{"compound": "Ni₂PdCoFe₄", "space_group": "P4/mmm, no. 123", "method": "EAM (force field)", "remark": "doubtful: it relaxed to a cell whose proportions differ from the given one's by over 8%", "cell volume per atom [Å^3/atom]": 11.9}
{"compound": "rocksalt scandium(III) nitride", "experiment": "volume = 10.94 Å³/atom (diffraction)", "method": "PET-OMAD-S (machine-learned potential)", "cell volume per atom [Å^3/atom]": 11.1}
{"compound": "CuMnSr₂P₂F", "space_group": "Pmmn, no. 59", "method": "r2SCAN", "cell volume per atom [Å^3/atom]": 19.6}
{"compound": "ilmenite-type cadmium metatitanate", "experiment": "volume = 11.85 Å³/atom (diffraction)", "method": "vdW-DF-cx", "cell volume per atom [Å^3/atom]": 11.8}